First-principles data

compound  symmetry  case  functional  remark  result  experiment
Fm-3m Al(111)/Pm-3n V3Si(100) interface  -  -  r2SCAN+rVV10  -  work of separation 3.31 J/m²; shortest distance across 2.41 Å; contact potential 0.275 eV  -
Sc7NCl12  R-3  -  r²SCAN  -  shear modulus 25.7 GPa; Young's modulus 61.5 GPa; Poisson ratio 0.20; density 2.94 g/cm³; hydrostatic bulk modulus 33.8 GPa; universal anisotropy index 0.07  -
Ga2Ag5Ba  Immm  -  r²SCAN  -  volume 21.4 Å³/atom  -
TiCr4Te8  P-3m1  -  r2SCAN+rVV10  -  mean Bader basin volume (Cr) 12.2 Å³; mean Bader basin volume (Ti) 11.0 Å³; mean Bader basin volume (Te) 33.8 Å³  -
Ti4AsInN2  P-6m2  -  GGA-PBEsol  without LO-TO splitting  top optical phonon 583 cm-1  -
Ag2UO8Se2  P2_1/c  -  r²SCAN  -  electrons per atom (filled shells, Se 4p) 2.1; band centre from the valence band top (filled shells, Se 4p) -5.34 eV; electrons per atom (filled shells, O 2p) 4.7; band centre from the valence band top (filled shells, O 2p) -3.33 eV  -
CaAlF5  Immm  -  r²SCAN  -  shear modulus 39.5 GPa; Young's modulus 103 GPa; Poisson ratio 0.31; density 2.88 g/cm³; hydrostatic bulk modulus 88.5 GPa; universal anisotropy index 4.6  -
Pd2PtSb  P4/mmm  -  r²SCAN  -  energy of formation -0.29 eV/atom  -
NH4FePO4·H2O  Pc  -  HSE  -  electronic permittivity 2.62; refractive index 1.62; birefringence 0.050; reflectance below the gap 0.056; electronic polarisability 9.88 Å³ per formula unit  -
SnGa3Ir4La2  P-4m2  -  r²SCAN  -  shear modulus 36.5 GPa; Young's modulus 101 GPa; Poisson ratio 0.38; density 11.6 g/cm³; hydrostatic bulk modulus 141 GPa; universal anisotropy index 0.02  -
Al2Ca3O6  I4/mmm  substitutional N impurity at the O site (N_{O}), 4e Wyckoff site, (x, y, z) = (0, 0, 0.3)  HSE  -  transition level above valence band (+1/0) 0.21 eV; transition level below conduction band (+1/0) 3.99 eV; transition level above valence band (0/-1) 1.37 eV; transition level below conduction band (0/-1) 2.84 eV  -
Al4PtGe  P4/mmm  -  r²SCAN  -  resistivity times mean free path along worst axis 28.6 ×10⁻¹⁶ Ω m²  -
RaBPO5  P3_221  -  r²SCAN  -  mean Bader basin volume (Ra) 27.1 Å³; mean Bader basin volume (B) 1.2 Å³; mean Bader basin volume (P) 2.9 Å³; mean Bader basin volume (O) 15.4 Å³  -
In3O7P  R3m  -  r2SCAN + SOC  -  valence spin splitting 0.00 meV; conduction spin splitting 0.00 meV  -
AlCuBa  P4/nmm  -  r2SCAN+rVV10  -  interband ε2 (0.5 eV) 43; interband ε2 (0.75 eV) 41; interband ε2 (1 eV) 26; interband ε2 (1.25 eV) 21; interband ε2 (1.5 eV) 19; interband ε2 (2 eV) 8.9  -
Sr2Au3Sn4Bi  P-4m2  -  r²SCAN  -  interband ε2 (0.5 eV) 78; interband ε2 (0.75 eV) 50; interband ε2 (1 eV) 29; interband ε2 (1.25 eV) 23; interband ε2 (1.5 eV) 24; interband ε2 (2 eV) 22  -
RbCoGaF6  P-31m  -  PBEsol+DMFT  -  largest lasting moment of a d shell in the paramagnet 2.908 μB; largest instantaneous moment of a d shell 2.923 μB  -
CuZr2Si2  C2/m  -  r²SCAN  -  nearest neighbours (Cu–Si) 2.32 Å; nearest neighbours (Si–Si) 2.39 Å; nearest neighbours (Zr–Si) 2.75 Å  -
Ti2PSe2  P-3m1  -  r²SCAN  -  net moment 0.00 μB/atom  -
AlGa3Sn4Se4  Pm  -  PET-MAD-S 1.6 (machine-learned potential)  doubtful: it includes the strain energy of another functional's geometry  energy of formation -0.31 eV/atom  -
Rh3Sc  P6_3/mmc  -  r²SCAN  -  field gradient Vzz (Sc) -0.25 ×10²¹ V/m²; field gradient's asymmetry (Sc) 0.00; quadrupole coupling size (Sc) 1.35 MHz; highest NQR line (Sc) 0.288 MHz; field gradient Vzz (Rh) -2.82 ×10²¹ V/m²; field gradient's asymmetry (Rh) 0.11  -
YSi2  P6/mmm  dilute Ge impurity  r²SCAN  it replaces Si; with a chemical potential of 0.0 eV for the replaced atom  heat of solution from its element 0.16 eV  -
Ir2ZrIn  Pmmm  -  r²SCAN  -  states at the Fermi level per eV per atom of its element (Ir 5d) 0.22; states at the Fermi level per eV per atom of its element (Zr 4d) 0.26; states at the Fermi level per eV per atom of its element (In 5s) 0.029; states at the Fermi level per eV per atom of its element (In 5p) 0.14  -
Zn2Ca5  C2/c  -  r²SCAN  -  elastic constant (C44) 13.5 GPa; elastic constant (C55) 14.7 GPa; elastic constant (C66) 8.1 GPa; elastic constant (C15) 0.0 GPa; elastic constant (C25) 0.0 GPa; elastic constant (C35) 0.0 GPa  -
rock-salt CdSe  -  -  r²SCAN  -  volume 23.0 Å³/atom  CdSe (P63mc): volume 28.05 Å³/atom (diffraction)
non-crystalline Ge33Se61Te6  -  -  r2SCAN+rVV10  a learned potential made the glass  density 4.250 g/cm³; Young's modulus 15.131 GPa; mean coordination 2.643; mean bond length 2.403 Å; formation energy -0.176 eV/atom  -
CdCuLaAs2  P3m1  -  r²SCAN  -  energy of formation -0.81 eV/atom  -
SnZn3Ni4  I4/mmm  -  r²SCAN  -  states at the Fermi level 0.58 per eV per atom  -
HgCaF4  P4/mmm  1/1 superlattice  DSH  -  calculated band gap 6.95 eV  -
zinc-blende CdS  F-43m  N on S's site  r2SCAN with HSE06 band edges  -  transition level above valence band (+3/+2) 0.18 eV; transition level below conduction band (+3/+2) 1.93 eV; transition level above valence band (0/-1) 0.67 eV; transition level below conduction band (0/-1) 1.44 eV  -
ReWVTa  F-43m  -  r²SCAN  -  bulk modulus 277 GPa  -
MnCrF5  C2/c  Al substituting for Mn, 1 in 4  r²SCAN  -  calculated widest gap near the Fermi level 1.315 eV; calculated gap between filled and empty levels 0.111 eV  -